Simulation summary

formula & space group & system & theory & remark & result & lab value \\
\hline
MnP-type palladium monosilicide & Pnma, No. 62 & (010) face, film thickness 6.9 Å & GGA-PBE & doubtful & density of states within about 0.2 eV of the Fermi level 0.412 states/eV per atom & - \\
C & Fd-3m & -1.6% biaxial strain in the (001) plane & GGA-PBEsol & - & lowest optical phonon at the zone centre (negative if imaginary) 1339 cm⁻¹; mean lattice thermal conductivity at 300 K 2701 W/(m K); lattice thermal conductivity across the c axis at 300 K 2683 W/(m K); lattice thermal conductivity along the c axis at 300 K 2737 W/(m K); mean lattice thermal conductivity at 300 K with a single isotope of each element 3656 W/(m K) & unstrained C (diamond, Fd-3m): thermal conductivity 2000 W/(m K) (type I), thermal conductivity 2000 W/(m K) (293 K) \\
K2TlBi & Fm-3m & - & HSE06 with spin-orbit coupling & - & calculated band gap 0.00 eV & - \\
Gd$_{2}$LiS$_{3}$ & C2/c, No. 15 & - & r²SCAN & - & magnetic moment 0.00 μB/atom & - \\
rock-salt lanthanum monosulfide & Fm$\bar{3}$m, No. 225 & under 1 GPa & r²SCAN & - & density of states within about 0.2 eV of the Fermi level 0.542 states/eV per atom; mean Fermi velocity 7.365 10⁵ m/s; Drude plasma energy (mean over directions) 5.887 eV; resistivity times mean free path, ρλ (mean over directions) 11.19 10⁻¹⁶ Ω m² & - \\
Ba$_{2}$O$_{6}$SnTi & Fm$\bar{3}$m, No. 225 & (001) plane strained biaxially by -2% & rigid-ion Morse (force field) & - & lowest optical phonon at the zone centre (negative if imaginary) 125.5 cm⁻¹ & - \\
thorium tritelluride (ThTe$_{3}$) & P2$_{1}$/m, No. 11 & two-dimensional structure, 2-layer & rVV10 & - & cleavage energy 0.36 J/m2 & - \\
elpasolite Cs2NaYBr6 & Fm-3m & - & GGA-PBEsol & without LO-TO splitting & highest zone-center phonon 201 cm-1 & - \\
magnesium oxide (MgO) & - & uniaxially strained by +1.6% along [001], zero transverse strain & HSE06@PBE & - & calculated smallest direct gap 6.319 eV & unstrained MgO (Fm-3m): band gap 7.6 eV \\
alpha-lithium amide & I$\bar{4}$, No. 82 & - & GGA-PBE & - & bulk modulus 24 GPa & - \\
Ca6Ni2Sn & Immm & - & r²SCAN & - & magnetic moment 0.00 μB/atom & - \\
phoenicochroite (CrO$_{5}$Pb$_{2}$) & - & uniaxially strained by +1.6% along [100], zero transverse strain & r²SCAN & without LO-TO splitting & highest zone-center phonon 905 cm-1 & - \\
platinum (Pt) & - & sheared by +1.2% between the [110] and [001] axes & PET-OMat-S (machine-learned potential) & - & energy relative to the unstrained cell 0.559 meV/atom; shear stress 0.960 GPa & - \\
B2 cesium hydride & - & - & HSE & - & calculated band gap 3.62 eV & CsH (Fm-3m): band gap 4.4 eV (at zero pressure) \\
tetragonal barium molybdate & - & - & GGA-PBEsol & doubtful & electron effective mass 2.38 m_e & - \\
Ge(OH)F & P212121 & - & r2SCAN+D4 & - & volume 12.6 Å³/atom & - \\
S$_{4}$SnTi & P$\bar{3}$m1, No. 164 & - & SevenNet-l3i5+D3(BJ) (machine-learned potential) & - & shear modulus (Hill average) 28.02 GPa; Young's modulus (Hill average) 70.27 GPa; elastic constant C11 139.2 GPa; elastic constant C12 41.15 GPa; elastic constant C13 18.86 GPa; elastic constant C33 51.20 GPa & - \\
sodium nickel fluoride (NaNiF$_{3}$) & Cmcm, No. 63 & - & r²SCAN & - & volume 11.0 Å³/atom & volume 11.26 Å³/atom (293 K, diffraction) \\
AlBO$_{4}$V & Pnma, No. 62 & - & r²SCAN & - & magnetic moment 0.00 μB/atom & - \\
SSeZr & P3m1, No. 156 & - & r2SCAN+D4 & - & density 4.55 g/cm³; energy above competing phases 0 meV/atom & - \\
LiO$_{5}$SiU & Cc, No. 9 & - & a switching path (energies and Berry phases in r2SCAN) & - & ideal switching field 26.5 MV/cm & - \\
C15 Fe$_{2}$Hf & Fd$\bar{3}$m, No. 227 & substitutional manganese on the iron site, doped with 25% manganese & GGA-PBE & - & lattice constant a 6.986 Å; mean distance from the doped site to its 6 nearest neighbours 2.480 Å; change in volume per atom 0.218 % & - \\
La2Ni8In2H & C2/m & no spin & r²SCAN & - & density 8.40 g/cm³; cohesive energy 4.28 eV/atom; states at Fermi level 0.62 per eV per atom & - \\
CsHgI2Br & Pbam & no spin & r2SCAN+rVV10 & - & formation energy -0.99 eV/atom & - \\